Computed values

r2SCAN+U run on CeBr3 (space group P63/m) finished: volume = 31 Å³/atom
PBEsol run on Mn2Pd3Ni (space group C2/m), -0.8% [010] uniaxial strain finished: volume = 14 Å³/atom
optB88-vdW run on Cu (space group I4/mmm) finished: volume = 12 Å³/atom; vs observed: Cu (Fm-3m): volume = 11.79 Å³/atom (293 K, diffraction)
r2SCAN+rVV10 run on Sr2MnAs2 (space group Cmc21) finished: volume = 28 Å³/atom
r2SCAN run on Ca2Pt3O8 (space group R-3m) finished: volume = 13 Å³/atom; vs observed: volume = 13.13 Å³/atom (diffraction)
r2SCAN+rVV10 run on RaGdCl5 (space group C2/c) finished: volume = 26 Å³/atom
r2SCAN run on Ag4HgF12 (space group Immm) finished: volume = 16 Å³/atom
PBEsol run on TiSi3C4 (space group Amm2), +2% isotropic strain within the (001) plane finished: volume = 11 Å³/atom